Calculated properties

With HSEsol, we obtain for a (100) slab of GdPt2Si2 (gadolinium platinum silicide) (P4/nmm) (6.3 Å thin film) a net moment of 1.50 μB/atom. With r2SCAN+U, we obtain for Mg30NiAlO32 (P4/mmm) a mean Bader charge (Mg) of 1.74 e, a mean Bader charge (Ni) of 0.64 e, a mean Bader charge (Al) of 2.57 e and a mean Bader charge (O) of -1.74 e. Calculations on YHf3Al8 (R3m) with r²SCAN yield a colour CIELAB (L*) of 82, a colour CIELAB (a*) of -1, a colour CIELAB (b*) of 2 and a colour CIELAB (C*) of 2. In experiments on TiPt8 (I4/mmm), the volume is 14.96 Å³/atom (diffraction). With EAM (force field), we obtain for TiPt8 (I4/mmm) a volume of 15.2 Å³/atom.